Calculated properties

Q: What does DFT (PBE) give for MgCa3 (Pm-3m)?
A: The calculated Eg is 0.0 eV.

Q: What does DFT (r2SCAN) give for the (11-20) surface of SnSi4C3Ge2 (R3m) (7.0 Å film)?
A: The density of states within about 0.2 eV of the Fermi energy is 0.177 states/eV per atom.

Q: What does r²SCAN+rVV10 give for NaCdP (P63/mmc)?
A: The E_compound − E_competing phases is 65 meV per atom.

Q: What does DFT (PBEsol) give for tetragonal LaC2 (pressure: 4 GPa)?
A: The lattice parameter along the a axis is 3.835 Å, the lattice parameter c is 6.476 Å, the density is 5.681 g cm⁻³, the mean nearest-neighbour distance is 1.726 Å, the smallest first-neighbour distance of carbon is 1.293 Å and the longest C bond length in the first coordination shell is 1.293 Å.
Experimentally, LaC2 (C11, I4/mmm) at ambient pressure has a = 3.93, c = 6.56 Å. Experimentally, LaC2 (α, tetragonal, I4/mmm) at ambient pressure has a density of 5.35 g/cm³ (X-ray).

Task: estimate the DFT (r2SCAN) result for Fe5Li2S8 (P1).
Answer: density 2.98 g cm⁻³, E_compound − E_competing phases 17 meV per atom and cohesive energy 4.07 eV atom⁻¹

Task: estimate the DFT (LDA) result for ordered AlP0.75As0.25 (R3m).
Answer: reciprocal of the direction-averaged inverse hole effective mass 0.333 mₑ, Hill shear modulus 45.85 GPa, Hill-averaged Young's modulus 116.8 GPa, elastic stiffness c11 156.3 GPa and elastic stiffness c12 55.96 GPa

Q: What does GW (G₀W₀@PBE) give for TiSiC2 (P-4m2) (under biaxial strain of -1% in the (110) plane)?
A: The calculated Eg is 0.8 eV.

Q: What does DFT (r2SCAN) give for NbTa6Ge (Pmm2)?
A: The net transport spin polarization along the majority-spin direction is 0.0 %, the ħω_p (minimum over directions) is 2.83 eV, the largest principal value of the plasma frequency tensor is 2.97 eV, the bulk resistivity times mean free path, ρ0λ is 16.1 10⁻¹⁶ Ω m², the ρλ along the best axis is 15.3 10⁻¹⁶ Ω m² and the resistivity × electron MFP, worst axis is 17.2 10⁻¹⁶ Ω m².

Q: What does DFT (PBEsol) give for Mo3Ag (P4/mmm) (remark: without LO-TO splitting)?
A: The ω_max(Γ) is 256 1/cm.

Task: estimate the DFT (r2SCAN) result for In (Cmce) (remark: without LO-TO splitting).
Answer: ω_max(Γ) 158 1/cm

Task: estimate the DFT (PBEsol) result for Pb3HgF8 (Pm-3m).
Answer: vt (polycrystal) 1.647 km s⁻¹ and elastic Debye temperature θD 218.3 K

Task: estimate the DFT (r2SCAN) result for BiLiO2 (Pccm).
Answer: total magnetic moment per atom 0.0 μB/atom

Task: estimate the PBEsol+DMFT at 600 K with U = 12 eV and a fixed double counting, paramagnetic result for CuCaO2 (P4/mmm) (u: 12.0, double counting: fixed, kelvin: 600).
Answer: gap in the paramagnetic DMFT spectral function 0.0 eV, DMFT quasiparticle mass enhancement m*/mb 2.7, Sommerfeld constant per formula unit calculated within DMFT 5.1 mJ/(mol K²), maximum persistent local moment μ_loc (one Cartesian component, paramagnetic DMFT) 0.3 μ_B and max. local √⟨m_z²⟩ (DMFT) 0.81 μ_B
Experiment gives CuCaO2 (P4/mmm) a band gap of 1.5 eV.

Task: estimate the hybrid DFT (HSE06) result for CsI (Fm-3m).
Answer: calculated direct band gap 4.99 eV
In the lab, CsI (Pm-3m) shows a band gap of 6.2 eV.

Task: estimate the DD-r²SCANH with spin-orbit coupling result for HgSb2O6 (P-31m).
Answer: DD-r2SCANH minimum direct gap minus fundamental gap 0.80 eV

Q: What does r²SCAN+U give for InMnO3 (Pnma)?
A: The formation energy from the elements is -1.9 eV atom⁻¹.